Task: estimate the HSE06 hybrid DFT result for Ba2BiNbO6 (space group C2/m).
Answer: calculated band gap 3.11 eV
In experiments on Ba2BiNbO6 (double perovskite, R-3), the band gap is 2.8 eV (film, 300 K, UV-vis-NIR absorption).

Task: estimate the HSE06 hybrid DFT result for MnTiTe4 (space group No. 164) ([11-20]–[0001] shear strain: +2.25%).
Answer: calculated band gap 0.00 eV

Task: estimate the HSE06 hybrid DFT result for Ti11O18 (space group No. 1).
Answer: calculated band gap 1.45 eV

Task: estimate the LC-ωPBE result for Sc2Al3BN6 (space group R3).
Answer: calculated band gap 9.85 eV

Task: estimate the HSE06 hybrid DFT result for TbYCr2O8 (space group F222) (remark: 4f levels left out).
Answer: calculated band gap 1.98 eV

Task: estimate the rev-vdW-DF2 result for TiBiH (space group P4/nmm).
Answer: calculated band gap 0.00 eV

Task: estimate the HISS result for the (100) surface plane of Al6P5Sb (space group No. 5) (17.7 Å thick).
Answer: calculated band gap 1.75 eV

Q: What does HSE06 hybrid DFT give for 3R-MoTe2 (space group R3m) (at 6 GPa)?
A: The calculated band gap is 0.83 eV.
In experiments on MoTe2 (2H (alpha), P63/mmc) at ambient pressure, the band gap is 0.96 eV (77 K, scanning tunneling spectroscopy).

Task: estimate the HSE06 hybrid DFT result for CaPtO3 (space group Cmcm).
Answer: calculated band gap 3.17 eV

Task: estimate the HSE06 hybrid DFT result for Mg2PSe (space group No. 65).
Answer: calculated band gap 1.93 eV

Task: estimate the DD-RSH-CAM result for rock-salt ScN.
Answer: calculated band gap 0.95 eV
Measurements on ScN (Fm-3m) find a band gap of 0.9 eV.

Task: estimate the GLLB-SC result for B2PAs (space group No. 160) (-2.4% (10-10) biaxial strain).
Answer: calculated band gap 1.18 eV

Q: What does HISS give for beta-ZrSi (space group Cmcm) (-3% uniaxial strain along [001], other dimensions held)?
A: The calculated band gap is 0.00 eV.
Measurements on unstrained ZrSi (B27, Pnma) find a band gap of 0 eV (metallic, no gap).

Task: estimate the r2SCAN meta-GGA result for IrRu2LaB2 (space group No. 65).
Answer: calculated band gap 0.00 eV

Q: What does HISS give for ZnCuNiZr (space group No. 216)?
A: The calculated band gap is 0.00 eV.

Q: What does r2SCAN meta-GGA give for MnY2Si2 (space group No. 12)?
A: The calculated band gap is 0.00 eV.

Q: What does DFT (PBEsol) give for WMoNiAl (space group F-43m)?
A: The calculated band gap is 0.00 eV.

Q: What does HSE06 hybrid DFT give for K3La3ZrSe8 (space group R-3m)?
A: The calculated band gap is 2.45 eV.

Task: estimate the r2SCAN0 result for α-MoO3 (space group No. 62).
Answer: calculated band gap 4.57 eV
In the lab, it shows a band gap of 3.2 eV (orthorhombic alpha-MoO3).

Task: estimate the HSE06 hybrid DFT result for La6N3S4Br (space group Pnma).
Answer: calculated band gap 2.21 eV

Q: What does HSE06 hybrid DFT give for BaCeI4 (space group C2/c)?
A: The calculated band gap is 0.83 eV.

Q: What does r2SCAN meta-GGA give for B (space group P42/nnm)?
A: The calculated band gap is 0.00 eV.
Experimentally, B (β (rhombohedral), R-3m) has a band gap of 1.6 eV.

Q: What does rMS-RPBEl give for Co5IrTa2 (space group No. 38)?
A: The calculated band gap is 0.00 eV.

Task: estimate the r2SCAN meta-GGA result for ZrRhAlO5 (space group No. 14).
Answer: calculated band gap 1.64 eV